Calculated properties

Within HSE06, PaBr3 (P-1) is found to have a theoretical direct band gap of 1.06 eV.
Sc9NiPd2 (Immm) was studied in PBEsol, where its near-Fermi-level density of states (DOS, window half-width ≈ 0.4 eV) equals 1.057 states/eV per atom, its Hill-averaged shear modulus GH equals 41.88 GPa, its E_VRH equals 105.5 GPa, its ω_max(Γ) of the simulation cell equals 247.3 cm⁻¹, its ΔE_mix vs. Immm Sc3Ni and Immm Sc3Pd equals 4.265 meV per atom and its Poisson's ratio νH in the Hill approximation equals 0.259.
Within r²SCAN, YScTl2Te4 (P2/m) is found to have a shear sound speed (polycrystalline) of 1.806 km/s and a θD from the mean sound velocity of 185.2 K.
Within r2SCAN+rVV10, Y4PtAuSe2 (P2/m) is found to have a single-crystal elastic constant C46 of 19.4 GPa.
2H-tungsten diselenide (at T = 600 K) was studied in r2SCAN+rVV10, where its median vg (heat carriers, highest-κ direction) equals 2.2 km/s and its median phonon lifetime (heat-carrying modes, κ_max direction) equals 23 ps.
NbFe2Ni8 (C2/m) was studied in r²SCAN, where its distance between the nearest iron and nickel atoms equals 2.45 Å, its NN Ni–Ni separation equals 2.45 Å and its distance between the nearest niobium and nickel atoms equals 2.55 Å.
Within HSE06, AlMoO3 (Cm) is found to have a theoretical Eg of 2.87 eV.
silver orthovanadate (P-43n) was studied in r²SCAN, where its V/N equals 14.2 Å³ per atom. As measured, Ag3VO4 (C2/c) has a volume of 14.55 Å³/atom (153 K, diffraction).
Within r2SCAN + SOC, C10H8Br2CdCl2N2 (P2_1/c) is found to have an energy separation of the spin-split valence bands of 0.00 meV, a valence-band spin-splitting coefficient α of 0.00 eV Å, a conduction-band spin splitting of 0.00 meV and a spin-splitting parameter α of the conduction band of 0.00 eV Å.
Within HSE03, ScCo2Pb (Fm-3m) (remark: doubtful) is found to have a bulk modulus of 84 GPa.
C4H12Br4Se2Te (P2_1/c) was studied in r2SCAN+rVV10, where its theoretical direct band gap equals 1.79 eV and its theoretical band gap including spin-orbit coupling equals 1.61 eV.
Within r²SCAN, Sc2Zn3 (010) (Cmcm) (outermost layer Sc, subsurface Zn) is found to have a surface energy per unit area of 1.29 J m-2.
VFePd4 (Pmmm) was studied in r²SCAN, where its real permittivity ε′ at 633 nm equals -5.0 and its optical dielectric constant (imaginary part, 633 nm) equals 37.
Within r²SCAN, CmAlH6 (R-3m) is found to have a ⟨V_Bader⟩(Cm) of 18.1 Å³, a mean Al Bader volume of 4.4 Å³ and a mean H Bader volume of 8.0 Å³.
La2CdO4 (Pnma) was studied in r²SCAN, where its theoretical Eg equals 2.56 eV.
Bi3GaS6 (Cmc21) was studied in r2SCAN+rVV10, where its a-axis electron effective mass equals 0.30 m_e, its electron mass parallel to the b-axis equals 0.38 m_e and its electron mass parallel to the c-axis equals 0.98 m_e.
Within r²SCAN, NaSr2GaP3 (C2/m) is found to have an a-axis electron effective mass of 0.25 m_e, an electron mass parallel to the b-axis of 0.73 m_e and an electron effective mass perpendicular to the ab plane of 36 m_e.
A Sm-on-K substitution in K3VO3S (P2_1/m) (Wyckoff position 2e at (0.72, 0.25, 0.22)) was studied in r2SCAN with HSE06 band edges (remark: further charges may be stable), where its zero-phonon transition energy for hole capture by the q = +1 defect equals 2.61 eV, its Franck–Condon shift for hole capture at charge +1 equals 0.45 eV, its mean phonon energy of the q → q + 1 hole-capture transition with q = +1 equals 65 meV, its lower limit of the Huang-Rhys parameter for hole capture at q = +1 equals 7.0, its classical barrier ΔEb for non-radiative hole capture in the +1 charge state equals 2.57 eV and its peak emission energy Eem for hole capture at charge +1 (if radiative) equals 2.16 eV.
TiP2S6 (Fdd2) was studied in r2SCAN+rVV10, where its mean Ti Bader volume equals 9.0 Å³, its mean P Bader volume equals 10.7 Å³ and its mean S Bader volume equals 31.8 Å³.
A Si-on-Al substitution in Ag2Al2TeS3 (C2) (growth conditions giving the lowest defect formation energy) was studied in r2SCAN with HSE06 band edges (remark: further charges may be stable), where its defect formation energy E^f for a mid-gap Fermi level equals 0.54 eV.
BaIn2O4 (R-3m) was studied in rev-vdW-DF2, where its elastic tensor component C44 equals 35.64 GPa and its Poisson's ratio νH in the Hill approximation equals 0.366.
Within r²SCAN, CdReO4Cl (C2/m) is found to have an energy separation between the two highest valence bands of 0.08 eV.
CsTl4Cl5 (Immm) was studied in r2SCAN+rVV10, where its b-axis hole effective mass equals 0.58 m_e, its hole effective mass along a equals 0.66 m_e and its m*h,∥c equals 7.4 m_e.
RhAl4Ge (I4_1/amd) was studied in r²SCAN, where its real permittivity ε′ at 633 nm equals 12 and its optical dielectric constant (imaginary part, 633 nm) equals 19.